First-principles data

r2SCAN predicts that Ta2Ni3Ir3 (space group Pmmm, orthorhombic) has a bulk modulus of 290 GPa.
rVV10 gives Zr3S4Te2 (space group P3m1, trigonal) (-2% biaxial strain in the (0001) plane) a density of states within about 0.2 eV of the Fermi level of 0.303 states/eV per atom, an energy relative to the unstrained cell of 8.150 meV/atom and a mean in-plane stress, positive in tension of -2.342 GPa.
r2SCAN+SOC gives a neutral V-on-Pt antisite in V2RhPt (space group Cmmm) (32-atom cell, from the pure elements) a defect formation energy of 1.6 eV.
r2SCAN+rVV10 with HSE06 band edges gives P substituting for Se (PSe) in LaSe2 (lanthanum diselenide) (space group P21/c, monoclinic) (site 4e at 0.5 0.68 0.38) a transition level above valence band (0/-1) of 0.01 eV and a transition level below conduction band (0/-1) of 0.67 eV.
r2SCAN+U predicts that CuV4O11 (space group Cm) (remark: the magnetic order is undecided) has a largest atomic moment of 0.72 μB, a magnetisation of 0.06 T and a lead of parallel spins over the best other order of 0.0 meV per magnetic atom.
r2SCAN predicts that ordered Cs2Cd0.5Zn0.5Pb (space group C2/m, monoclinic) has a lattice constant a of 8.595 Å, a lattice constant b of 12.17 Å and a lattice constant c of 7.149 Å.
revPBE predicts that zinc-blende manganese(II) sulfide (remark: without LO-TO splitting) has a top optical phonon of 269 cm⁻¹. In the lab, MnS (rock salt, Fm-3m) shows a highest zone-centre phonon of 185 cm⁻¹ (infrared reflectance).
HSE06+D3 predicts that RbClO3 (rubidium chlorate) (space group R3m, rhombohedral) has a volume of 17 Å³ per atom. Measurements on it find a volume of 17.51 Å³/atom (diffraction).
r2SCAN predicts that a (10-14) slab of O3-NaScO2 (space group R-3m, rhombohedral) has a surface ionization energy of 5.0 eV.
r2SCAN gives Sc6BiAs3P2 (space group C2/m) a mean Bader charge (Sc) of 1.66 e, a mean Bader charge (Bi) of -1.35 e, a mean Bader charge (As) of -1.69 e and a mean Bader charge (P) of -1.79 e.
r2SCAN predicts that LiY2S3 (space group C2/m, monoclinic) has a least plasma energy over polarisations of 3.68 eV, a ratio of the second-greatest to the greatest of the three principal plasma energies of 0.98, a share of sunlight that a flat surface absorbs of 63 %, a transmittance of daylight through a film 10 nm thick of 91 %, a plasmonic quality −ε1/ε2 at 633 nm of 0.00 and a reflectance at 633 nm of 5 %.
r2SCAN predicts that Pd3Pt5 (space group P4/mmm, tetragonal) has a nearest neighbours (Pd–Pd) of 2.77 Å and a nearest neighbours (Pt–Pt) of 2.77 Å.
r2SCAN predicts that Zr3VSe6 (space group R-3) has a states at the Fermi level per eV per atom of its element (Zr 4d) of 0.93, a states at the Fermi level per eV per atom of its element (V 3d) of 0.42 and a states at the Fermi level per eV per atom of its element (Se 4p) of 0.092.
r2SCAN predicts that shirokshinite (K0.5Na0.5MgSi2O5F) has an electron Frohlich coupling of 3.18, an electron polaron binding of 186 meV, an electron polaron mass of 0.99 m_e, a hole Frohlich coupling of 13.0 and a mean longitudinal polar phonon of 56 meV.
r2SCAN gives SrIn4Ge2 (space group Cmmm, orthorhombic) an electrons per atom (filled shells, In 5s) of 1.3, a band centre from the Fermi level (filled shells, In 5s) of -4.66 eV, an electrons per atom (filled shells, In 5p) of 1.8, a band centre from the Fermi level (filled shells, In 5p) of -3.73 eV, an electrons per atom (filled shells, Ge 4s) of 1.5 and a band centre from the Fermi level (filled shells, Ge 4s) of -8.20 eV.
r2SCAN predicts that Li2AgSbS4 (space group I-4, tetragonal) (at 300 K) has a median free path (heat carriers) of 61 nm, a median speed (heat carriers) of 1.8 km/s and a median lifetime (heat carriers) of 30 ps.